* BaCsH₆Rh [F-43m, #216]: HSE06 calculated minimum direct energy gap 4.02 eV
* phi-AgIn₂, -1% (001) biaxial strain: PBEsol length of lattice vector a 6.759 angstrom, unit-cell parameter c 5.639 angstrom, density ρ 8.702 g/cc, mean NN distance 2.885 angstrom, minimum first-shell coordination distance d_min of Ag 2.820 angstrom, distance from Ag to its farthest first-shell neighbor 2.918 angstrom [expt.: unstrained AgIn2 (CuAl2 type, I4/mcm): a = 6.883, c = 5.615 Å]
* MgIn2Se4 [P-42m]: r2SCAN ε_s 9.2
* Cs2Tl2V2O7 [P-3m1]: r2SCAN mean atomic volume 20.4 Å3/atom
* Cs₂F₆LiTl [Fm-3m, #225]: PBEsol (remark: without LO-TO splitting) top zone-centre optical mode 425 cm^-1
* Na2MgFeF6 [C2/m]: r2SCAN density ρ 3.54 g/cc, energy above the convex hull of competing phases 32 meV per atom, atomisation energy per atom 4.43 eV per atom
* Ir₂Mn₄NV₂ [P4/mmm, #123]: the learned potential PET-OMATPES, at its own relaxed structure and not DFT's equilibrium volume predicted by a machine-learned interatomic potential 12.69 Å3/atom, ML-potential formation energy at its own relaxed geometry -0.524 eV per atom, MLIP E_hull (MLIP-relaxed structure) 88 meV per atom
* Ag3Sn [Pm-3m]: r2SCAN mean atomic volume 18.9 Å3/atom [expt.: Ag3Sn (Pmmn): volume 18.49 Å³/atom (diffraction)]
* B₄Co₂Ir₂Tm [P4₂, #77]: PBE density ρ 11.65 g/cc, energy above the convex hull of competing phases 18 meV per atom, density of states at the Fermi energy 0.32 per eV per atom
* As₅CuGa₂Si₂ [C2, #5]: a calculation of effective masses (r2SCAN on HSE06's structure, without spin-orbit coupling) depth of the highest opposite-spin valence state below the valence band maximum 0.00 eV, mean m* of the heavier charge carrier (r²SCAN) 0.43 m_0
* TlSeO3F [P-1]: r2SCAN+rVV10 E_form -1.06 eV per atom
* MoSe2 with 5% MoS2, doped with 10^20.05 cm⁻³ Ti, grown at 1100 °C with anion share 0.5: VASP (PBEsol with hybrid band edges) acceptor energy level 0.313 eV, log₁₀ solid solubility (cm⁻³) 19.24